DFT results

Q: What does PBEsol give for CsReCl6 (R-3m) (under 1 GPa)?
A: The average volume per atom is 27.8 Å³/atom.

Q: What does r²SCAN with HSE06 band edges give for H at an interstitial site in FeSi4As4 (P1) (Δμ at the growth limit of lowest defect ΔHf)?
A: The defect formation enthalpy with the Fermi energy at midgap is 0.95 eV.

Q: What does HSE06 give for BaSr3Ca2Mo2O12 (R3m)?
A: The high-frequency dielectric constant is 4.07, the refractive index is 2.02, the refractive index anisotropy (Δn) is 0.011, the electronic zero-frequency reflectivity R(0) is 0.114 and the high-frequency polarizability α∞ is 34.4 Å³ per formula unit.

Q: What does r2SCAN give for Sc2Zr3Si4 (P2_1/c)?
A: The n(Sc 3d) per atom summed over filled states is 1.8, the mean energy of the filled scandium 3d states measured from the Fermi level is -1.55 eV, the n(Zr 4d) per atom summed over filled states is 3.2, the mean energy of the filled zirconium 4d states measured from the Fermi level is -1.88 eV, the n(Si 3p) per atom summed over filled states is 3.1 and the mean energy of the filled silicon 3p states measured from the Fermi level is -2.72 eV.

Q: What does HSE06 give for interstitial H in MgZn7Se8 (F-43m)?
A: The (+1/-1) transition level above the valence band is 1.71 eV and the (+1/-1) transition level below the conduction band is 0.78 eV.

Task: estimate the r²SCAN+rVV10 result for Cu2P8Se3I2 (Pbcm).
Answer: average Cu Bader charge 0.36 e, average P Bader charge 0.09 e, average Se Bader charge -0.20 e and average I Bader charge -0.43 e

Task: estimate the r2SCAN result for Fe2TiAl (P4/mmm).
Answer: real part of the dielectric function at 633 nm 4.7 and imaginary permittivity ε″ at 633 nm 19

Task: estimate the r2SCAN result for ZrNbFe (Amm2).
Answer: max. atomic-sphere spin moment ms 2.55 μ_B

Task: estimate the r2SCAN result for Y3RuO6 (R-3).
Answer: u_rms,∥c(Y, 298 K) 0.066 angstrom, rms thermal displacement of Y atoms normal to the c axis at 298 K 0.061 angstrom, u_rms,∥c(Ru, 298 K) 0.057 angstrom, rms thermal displacement of Ru atoms normal to the c axis at 298 K 0.050 angstrom, u_rms,∥c(O, 298 K) 0.079 angstrom and rms thermal displacement of O atoms normal to the c axis at 298 K 0.074 angstrom

Task: estimate the r2SCAN result for TiTaPt2 (Cmmm).
Answer: formation energy from the elements -0.83 eV atom⁻¹

Task: estimate the r2SCAN result for the (100) surface of SrMg4Au (Pmma) (ending in half a plane of Mg over Mg and Mg).
Answer: work function Φ 3.42 eV

Q: What does r²SCAN+rVV10 give for C10H7ClN4 (P-1)?
A: The n(Cl 3p) per atom summed over filled states is 5.1 and the DOS-weighted average of E − E_VBM over occupied Cl 3p states is -2.42 eV.

Q: What does PBEsol give for Cs5H3F2 (C2/m) (under biaxial strain of -2.4% in the (001) plane)?
A: The lowest zone-center optical phonon frequency (negative if imaginary) is 37.51 cm^-1, the average high-frequency dielectric constant is 2.981 and the polarization-averaged long-wavelength refractive index is 1.727.

Q: What does dielectric-dependent PBE0 give for a-Sc0.6Ca0.4O1.3/4H-SiC (remark: a learned potential made the glass)?
A: The calculated insulator band gap is 5.654 eV.

Q: What does r2SCAN give for MnZrF6 (R-3)?
A: The formation energy from the elements is -3.61 eV atom⁻¹.

Q: What does r²SCAN+U give for MnSiO3 (P2_1/c)?
A: The largest atom-resolved magnetic moment is 4.23 μ_B, the magnetization is 0.00 T and the energy change from FM to the most stable non-FM ordering is -14.7 meV per magnetic atom.

Q: What does r2SCAN give for La4Mg3Ga (P4/mmm)?
A: The ωp is 2.38 eV, the r.m.s. Fermi speed is 2.51 ×10⁵ m/s, the λ × ρ0 is 25.5 ×10⁻¹⁶ Ω m², the minimum plasma energy ħω_p is 1.79 eV, the largest principal value of ωp is 2.63 eV and the product of resistivity and electron mean free path along the most favourable axis is 22.0 ×10⁻¹⁶ Ω m².

Task: estimate the r2SCAN result for TiFe2Ga (Fm-3m) (remark: doubtful).
Answer: a-axis length 5.963 angstrom, density ρ 7.184 g/cm³, avg. NN distance rNN 2.582 angstrom and smallest interatomic separation 2.582 angstrom
Experimentally, it has a = 5.854 Å (diffraction).

Task: estimate the r²SCAN+rVV10 result for YSbTe (I4/mmm).
Answer: avg. Bader vol. (Y) 16.3 Å³, avg. Bader vol. (Sb) 30.5 Å³ and avg. Bader vol. (Te) 37.4 Å³

Task: estimate the r2SCAN result for Y3RhPd2Ga3 (P-62m).
Answer: average volume per atom 19.4 Å³/atom

Task: estimate the r²SCAN+rVV10 result for TaO2I (Cmcm).
Answer: mean Ta on-site force constant 422 N/m, mean O on-site force constant 245 N/m and mean I on-site force constant 80 N/m

Q: What does r2SCAN give for La2Ag4Zn5 (Fmmm)?
A: The ωp is 3.77 eV, the r.m.s. Fermi speed is 4.99 ×10⁵ m/s, the λ × ρ0 is 18.2 ×10⁻¹⁶ Ω m², the minimum plasma energy ħω_p is 3.24 eV, the largest principal value of ωp is 4.08 eV and the product of resistivity and electron mean free path along the most favourable axis is 16.2 ×10⁻¹⁶ Ω m².

Q: What does r²SCAN with HSE06 band edges give for La on Sr's site in Sr4Bi2O9 (P21/c) (site 4e at 0.16 0.0 0.67, in equilibrium with the phases into which the crystal would decompose) (remark: further charges may be stable)?
A: The defect formation enthalpy with the Fermi energy at midgap is -0.81 eV.

Task: estimate the r2SCAN result for AlVO4 (Cmcm).
Answer: density ρ 3.65 g/cm³, signed distance to the hull of all other phases (positive above) 21 meV atom⁻¹ and E_coh 6.11 eV atom⁻¹